Simulation summary

KTa2O5 (potassium tantalum oxide) (I4_1/amd, tetragonal) by DFT-r2SCAN => magnetic moment 0.00 Bohr magnetons per atom
rutile SnO2 (P42/mnm), -1.5% biaxial strain in the (001) plane by DFT-PBEsol => lowest zone-center optical phonon frequency (negative if imaginary) 86.20 cm-1, orientation-averaged phonon thermal conductivity at 300 K 36.72 W/(m K), lattice thermal conductivity κ⊥ (normal to c) at 300 K 32.34 W/(m K), c-axis component of the lattice thermal conductivity tensor at 300 K 45.47 W/(m K), isotopically pure lattice thermal conductivity κ_pure at 300 K, averaged over x, y and z 38.49 W/(m K); vs expt.: unstrained SnO2 (P42/mnm): thermal conductivity = 0.29 W/(cm K); unstrained SnO2 (rutile, P42/mnm): thermal conductivity = 55 W/(m K) (in the basal plane); unstrained SnO2 (tetragonal, P42/mnm): thermal conductivity = 51.4 W/(m K) (single crystal, along c, 298 K, laser flash)
NbSSe (P-3m1, trigonal), nanosheet, thickness of 4 layers by PBE+D3(BJ) => cleavage energy Ecl 0.55 J m-2
BeTe (beryllium telluride) (F-43m, cubic), at 2 gigapascals by PET-OMAD-S+D3(BJ) (machine-learned potential) => orientation-averaged phonon thermal conductivity at 300 K 105.9 W/(m K), isotopically pure lattice thermal conductivity κ_pure at 300 K, averaged over x, y and z 173.1 W/(m K)
LiNiCuGe (lithium nickel copper germanide) (F-43m, cubic) by DFT-r2SCAN => formation energy per atom -0.22 eV/atom
BRbS2 (R3m, rhombohedral) by an optimally tuned hybrid (PBE-based, with a spin-orbit correction) => calculated smallest vertical gap minus fundamental gap at the optimally tuned hybrid level 0.07 eV
Li2NbO6Sb (P-1, triclinic) by r²SCAN, of the electrons alone, at long wavelengths => refractive index 1.909, Δn 0.340
LiCu2VS4 (Fmm2), temperature: 300 by Boltzmann equation in PET-MAD, on a structure that the potential relaxed and DFT didn't => average κL at 300 K (MLIP, BTE) 5.87 W/(m K), orientation-averaged phonon thermal conductivity at 300 K excluding phonon-isotope scattering (BTE with MLIP force constants) 5.91 W/(m K), mean frequency-normalised phonon linewidth at 300 K from MLIP-based Boltzmann transport 2.1 %, fractional contribution of the wave-like channel to κph at T = 300 K from the BTE using a machine-learning potential (MLP) 3 %, fractional four-phonon scattering rate Γ4/Γ_tot of heat-carrying phonons at 300 K from the Boltzmann transport equation (BTE) using an ML interatomic potential 14 %, mean free path above which phonons carry half of the heat at 300 K (Boltzmann transport, machine-learned potential) 44.5 nm
CuAl2-type BMn2, double counting: fixed, kelvin: 600 by PBEsol+DMFT at 600 K with a fixed double counting => relative DMFT spectral weight of the magnetic ions at the poorer gap edge (taken as 0 for no gap or a gap set by a wide band) 0.0 %
LiSbO3 (C2/m) by DFT-r2SCAN => mass per unit volume 5.06 g/cc, energy above the convex hull of competing phases 16 meV atom⁻¹, cohesive energy per atom 4.37 eV/atom
BiI6Sb (P312, trigonal) by DFT-HSE06 => calculated smallest direct band-gap energy Eg,dir 2.53 eV
MgIr3B2 (magnesium iridium boride) (P6/mmm, hexagonal) by DFT-r2SCAN => formation energy per atom -0.42 eV/atom
Li3NbS4 (lithium niobium sulfide) (P-43m, cubic) by r²SCAN with independent particles and HSE06's gap => independent-particle electronic dielectric constant 4.90, Abbe number (νd) 10.9, difference in optical absorption threshold between polarizations 0.00 eV, maximum theoretical power conversion efficiency (PCE) of a solar absorber layer 500 nm thick 0.9 %, absorption coefficient at 589 nm 0.00 per μm
K4AuTlSn3 intermetallic (P1, triclinic) by DFT-r2SCAN => formation energy per atom -0.31 eV/atom
RbAgZnS2 (rubidium silver zinc sulfide) (P2_1/c, monoclinic) by r²SCAN+rVV10 => calculated band gap Eg 1.70 eV; vs expt.: RbAgZnS2 (alloy, I4/mmm): band gap = 2.05 eV (UV-vis diffuse reflectance)
FK2PZn (P6_3/mmc, hexagonal) by an independent-particle absorption spectrum (r²SCAN+rVV10, shifted to HSE06's gap) => refractive-index anisotropy at 589 nm 0.721, n at 589 nm 2.44, calculated optical absorption edge minus bandgap 0.05 eV
ZnO (zinc oxide), at 4 gigapascals by GLLB-SC => effective mass of electrons 0.24 m₀; vs expt.: ZnO (P63mc) at ambient pressure: electron mass = 0.27 m_e (mean value)
AgBiP2S6(1 0 1) slab (P-1, triclinic) by r²SCAN+rVV10 => surface ionisation energy I at the semilocal level 5.88 eV, CBM depth below vacuum (semi-local functional) 4.46 eV
Nd2NiGe3 (neodymium nickel germanide) (Imm2, orthorhombic) by DFT-r2SCAN => mass per unit volume 7.38 g/cc, energy above the convex hull of competing phases 34 meV atom⁻¹, electronic density of states at the Fermi level N(EF) 0.40 per eV per atom
InCrF5 (indium chromium fluoride) (C2/c, monoclinic) by r²SCAN+U+rVV10 (remark: the magnetic order is undecided) => max. atomic moment 3.04 μ_B, Js 0.46 T, lowest energy among non-FM spin configurations, referenced to FM 0.0 meV per magnetic atom
BC2U2 (I4/mmm, tetragonal) by DFT-r2SCAN => energy released on reaction with ice 3.14 eV per molecule
CsRhSe2 (cesium rhodium selenide) (R-3m, rhombohedral) by r²SCAN+rVV10 => formation energy per atom -0.84 eV/atom
BrClH4MnO2 (Cm, monoclinic) by revTPSS (remark: not the ground state) => largest on-site spin moment 4.458 μ_B
Rb2Pd2PbSn intermetallic (Pm, monoclinic) by DFT-PBEsol => atomic volume 31.5 Å3/atom
Br4Ca3Te (P-3m1, trigonal) by r²SCAN+D3 => atomic volume 32.3 Å3/atom
Ni5PdGaTe2 (nickel palladium gallium telluride) (I4mm, tetragonal) by anisotropic Eliashberg theory in PBEsol => critical temperature within the anisotropic Migdal–Eliashberg formalism 0.0 K
W2MoC3 (P-6m2) by SevenNet-0 (machine-learned potential) => atomic volume 10.5 Å3/atom
FeF3 (I4/mcm) by r²SCAN+U => atomic volume 13.9 Å3/atom; vs expt.: FeF3 (R-3c): volume = 12.98 Å³/atom (diffraction)
K2Au2In intermetallic (Immm, orthorhombic) by DFT-r2SCAN => mass per unit volume 6.55 g/cc, cohesive energy per atom 2.50 eV/atom, electronic density of states at the Fermi level N(EF) 0.47 per eV per atom
BrInTe (P2_1/c, monoclinic) by G₀W₀@r²SCAN (with r²SCAN's spin-orbit coupling added) => calculated direct QP gap (G₀W₀+SOC) 2.80 eV, lowest direct bandgap relative to the fundamental bandgap (one-shot GW with spin-orbit interaction) 0.00 eV
SnPbTe2 (tin lead telluride) (P4/mmm, tetragonal) by DFT-PBEsol => bulk elastic modulus 47 GPa
YTl (P4/mmm) by DFT-r2SCAN => mass per unit volume 9.06 g/cc, energy above the convex hull of competing phases 26 meV atom⁻¹, cohesive energy per atom 3.57 eV/atom, electronic density of states at the Fermi level N(EF) 0.52 per eV per atom